Calculated properties

1. NaBi2 in P4/nmm: r2SCAN+rVV10 mass density 6.62 g/cm^3, cohesive energy per atom 2.18 eV atom⁻¹, DOS at the Fermi level 0.309 per eV per atom
2. Na3FeO3 in P21/c: r2SCAN+U shifted to the HSE06 gap n_b(589 nm) 1.77, refractive index approximately perpendicular to (001) at a wavelength of 589 nm 1.78, refractive index at 589 nm in a direction 8° from the a axis 1.83
3. Ba2SrSb2 in P21/c, (100)-oriented surface, Ba-terminated, with Sb beneath: r2SCAN+rVV10 change in distance of the outermost Ba atoms from the slab midplane on relaxation -0.04 Å
4. rock-salt SrSe in Fm-3m: DFT-HSE06 bulk modulus B 43 GPa; vs expt.: bulk modulus = 45 GPa (powder, high-pressure X-ray diffraction)
5. Rb3LiMn2Cl9 in P-3m1: DFT-r2SCAN Curie transition temperature 267 K, MFA critical temperature T_c 485 K, T_CW 485 K, spin-wave bandwidth 96 meV
6. La2IrInC in P4/mmm: DFT-r2SCAN lanthanum 5d occupation number per atom 2.0, centroid of the occupied La 5d PDOS (E_F = 0) -2.57 eV, lanthanum 4f occupation number per atom 0.2, centroid of the occupied La 4f PDOS (E_F = 0) -1.68 eV, iridium 5d occupation number per atom 7.6, centroid of the occupied Ir 5d PDOS (E_F = 0) -3.05 eV
7. Cd2Zn4SeTe5 in P3m1: DFT-r2SCAN direction-averaged hole mass m_h (harmonic mean) 0.289 m₀
8. Cu2CdSnSeS3 in Cm, at 300 K: DFT-r2SCAN 50% thermal conductivity accumulation frequency 30 cm⁻¹, 90% thermal conductivity accumulation frequency 57 cm⁻¹
9. NaLiThBr6 in P-31c: r2SCAN+rVV10 thorium 6d occupation number per atom 2.1, thorium 5f occupation number per atom 0.6, centroid of the occupied Th 5f PDOS (E_VBM = 0) -0.72 eV, bromine 4p occupation number per atom 5.4, centroid of the occupied Br 4p PDOS (E_VBM = 0) -1.09 eV
10. LaZr2CrN4 in P21/m, O replacing N (ON) (next to 1 Cr), on 1 of 16 sublattice sites: DFT-HSE06 electronic density of states near the Fermi level (within about 0.4 eV) 0.274 states/eV per atom
11. V6AgAu in Pm-3: PET-MAD-S 1.6 (machine-learned potential) (remark: without LO-TO splitting) highest Γ-point phonon frequency 241 cm⁻¹
12. ZnScO in R-3: DFT-r2SCAN atomic volume 14 Å^3/atom
13. RbCu2ZrCl8 in P-1: r2SCAN+rVV10 energy separation to the next valence band of the same spin 0.27 eV
14. Pt2Si(101)/Nb3B4(001) interface: r2SCAN+rVV10 ideal work of separation 4.12 J/m2, d_min (film–substrate) 2.70 Å, Φ(Pt2Si) − Φ(Nb3B4) 0.93 eV
15. Mg3RhCu2 in P-3m1: DFT-r2SCAN Im ε_inter at ħω = 3 eV 7.2, Im ε_inter at ħω = 5 eV 3.5
16. KAgHgBr4 in P21/m: r2SCAN+rVV10 enthalpy of formation -0.9 eV atom⁻¹
17. Y3ScC2S2 in P3m1: r2SCAN + spin-orbit coupling valence-band spin-splitting energy 0.00 meV, conduction-band spin splitting 0.00 meV
18. Ti3Cu2In3 in P-62m: rVV10 electronic density of states near the Fermi level (within about 0.2 eV) 0.886 states/eV per atom, spin polarization around the Fermi energy -18.77 %, highest spin moment of any atom 0.125 μ_B
19. CeAcN2I in P21/m: r2SCAN+rVV10 shifted to the HSE06 gap E_onset (direct absorption, α = 1/μm) 2.82 eV, theoretical offset of the absorption onset above the band gap 0.22 eV, E_onset (direct absorption, α = 10/μm) 3.01 eV, α at 589 nm (direct transitions only) 0.00 per μm, theoretical maximum power conversion efficiency of a 0.5 μm thick solar cell from direct absorption 6.5 %
20. Mg2ScAg in F-43m: DFT-PBEsol resistivity ρ at 300 K 20 μΩ cm
21. Sc8ZrN6 in R-3, at a pressure of 3 GPa: DFT (LDA) electronic density of states near the Fermi level (within about 0.4 eV) 0.373 states/eV per atom
22. Ba2TeSe in P4/mmm: r2SCAN+rVV10 atomic volume 40 Å^3/atom
23. double perovskite Sr2CrRuO6 in Fm-3m: DFT-r2SCAN largest local moment 2.14 μ_B, J_s 0.00 T, energy of the lowest non-ferromagnetic order relative to the ferromagnetic state -809.3 meV per magnetic atom
24. Sr2MnGe2O7 melilite: r2SCAN+U average linear TEC at T = 1000 K 14.2 ppm/°C